{"formula": "hexagonal Na3ZrCl6F", "sg": "P63mc, No. 186", "xc": "DFT (r2SCAN)", "D_calc [g/cm³]": 2.58, "cohesive energy per atom [eV per atom]": 3.85}
{"formula": "Y2MgSe4 spinel", "xc": "r2SCAN+rVV10", "D_calc [g/cm³]": 4.42, "decomposition energy (negative if stable) [meV per atom]": 7, "cohesive energy per atom [eV per atom]": 5.02}
{"formula": "orthorhombic Zn(NH3)CN2", "sg": "Fdd2, No. 43", "xc": "r2SCAN+rVV10", "formation enthalpy [eV per atom]": -0.26}
{"formula": "zinc-blende ZnSe", "sg": "F-43m", "xc": "DFT (PBE)", "average volume per atom [Å^3/atom]": 23.5, "measured": "volume = 22.76 Å³/atom (diffraction)"}